Calculated properties

With HSE06+D3, we obtain for SNF$_{3}$ (space group Pnma) (remark: doubtful: two programs disagree under rev-vdW-DF2) an a-axis lattice constant of 7.218 angstrom, a unit cell dimension b of 6.185 angstrom and a c of 6.851 angstrom.

With HSEsol, we obtain for hcp cobalt metal an a-axis lattice constant of 2.434 angstrom and a c of 4.085 angstrom. As measured, it has a = 2.51 Å (hcp, 298 K).

With PBE+D3, we obtain for LaAu$_{2}$Ge$_{2}$ (space group I4/mmm) an a-axis lattice constant of 4.427 angstrom and a c of 10.504 angstrom. When it is measured, a = 4.422, c = 10.45 Å (ThCr2Si2-type tetragonal, 300 K, powder XRD).

With DFT-r2SCAN, we obtain for Si$_\text{In}$ in ordered In$_{0.5}$Ga$_{1.5}$NAs (space group Cmm2) (sublattice concentration 1/4) an a-axis lattice constant of 7.287 angstrom, a unit cell dimension b of 7.391 angstrom, a c of 5.126 angstrom, an average nearest-neighbor distance at the 4-coordinate dopant site of 2.064 angstrom and an atomic volume change ΔΩ/Ω$_{0}$ of -1.772 %.

With DFT-r2SCAN, we obtain for Na substituting for Mg in chalcopyrite MgSiAs2 (space group I-42d) (1 in 10) an a-axis lattice constant of 5.983 angstrom, a c of 10.52 angstrom, an average nearest-neighbor distance at the 4-coordinate dopant site of 2.745 angstrom and an atomic volume change ΔΩ/Ω$_{0}$ of 0.620 %.

Calculations on BeAl$_{2}$Te$_{3}$Se (space group P1) with DFT-r2SCAN yield an a-axis lattice constant of 5.763 angstrom, a unit cell dimension b of 5.777 angstrom, a c of 7.041 angstrom, a calculated density of 4.527 g/cm3, a mean distance to the closest neighbouring atom of 2.411 angstrom and a shortest Te nearest-neighbour distance of 2.473 angstrom.

With DFT-r2SCAN, we obtain for P substituting for S (site 2 of 3) in Pb7S3Se4 (space group Cm) (1 in 9) an a-axis lattice constant of 7.418 angstrom, a unit cell dimension b of 4.284 angstrom, a c of 24.86 angstrom, an average nearest-neighbor distance at the 6-coordinate dopant site of 2.915 angstrom and an atomic volume change ΔΩ/Ω$_{0}$ of -0.558 %.

Calculations on Cu$_{2}$ZnSnO$_{4}$ (space group C2/m) with DFT-r2SCAN yield an a-axis lattice constant of 11.70 angstrom, a unit cell dimension b of 3.159 angstrom, a c of 5.459 angstrom, a calculated density of 6.269 g/cm3, a mean distance to the closest neighbouring atom of 1.894 angstrom and a conventional-cell β of 99.78 degrees.